DFT results

Crystal; Symmetry; System; Functional; Mean atomic volume [Å^3/atom]; lab value
Rb₄Ce₃BiS₈; #166; -; r²SCAN+rVV10; 29.3; -
LaIr₄B₄; #86; -; r2SCAN; 13.1; volume 12.99 Å³/atom (diffraction)
Ir₂HfAl; #123; -; r2SCAN; 15.6; -
Cu2O; Pn-3m; -; LDA; 12.4; volume 12.97 Å³/atom (diffraction)
Ti₅ReO₁₂; #13; -; r²SCAN+U; 11.7; -
MgPb₂S₂Se; #71; -; LDA; 23.2; -
Re₄Xe₃O₁₀F₁₄; #2; -; r²SCAN+rVV10; 16.1; -
In₄AsP₃; #221; -; GFN1-xTB (tight binding); 19.8; -
Ag₂Ga₂SeTe₃; #42; -; PBEsol; 24.0; -
ErAsSe; #62; -; r2SCAN; 21.7; -
CoCu3Si8P12; P1; -; r2SCAN; 17.8; -
La₃Ni₄Sn₂; #12; -; r2SCAN; 21.5; -
IrPtCuAl; #47; -; r2SCAN; 13.4; -
Ni0.25Co0.75TiO3; R-3; random alloy; r²SCAN+U; 10.3; -
Sc₄MgZn₃; #166; -; r2SCAN; 19.5; -
BiMg₂InN₄; #31; -; r2SCAN; 14.6; -
Al₂In₂NP₂As; #6; -; MACE-MPA-0 (machine-learned potential); 21.0; -
Ga4BiSb3; P-43m; -; PBEsol; 29.3; -
TaMnFeGa; F-43m; -; r2SCAN; 14.2; -
Mn₂Pd₂B; #65; -; r2SCAN; 13.9; -
RuNiAg₂; #225; -; PET-OMat-S (machine-learned potential); 15.3; -
InAl₃P₂Sb₂; #156; -; r2SCAN; 26.1; -
La₂InSb₄; #115; -; r²SCAN+rVV10; 30.7; -
tetragonal BaO₂; #139; -; r2SCAN; 16.6; volume 16.33 Å³/atom (diffraction)
CsAuF₄; #71; -; r2SCAN; 18.9; -
KMgAlSb₂; #12; -; r²SCAN+rVV10; 31.0; -
CrCoIrPdPtZn₃; #129; -; r2SCAN; 13.5; -
ScSiO; #166; -; LDA; 14.0; -
YNi₂Ga; #166; -; r²SCAN-L; 16.5; -
Y₂AuP₂O; #12; -; PBEsol; 18.0; -
Y₆Pt₂C; #14; -; r2SCAN; 24.8; -
Ra2Ru2O7; R-3m; -; r2SCAN; 14.6; -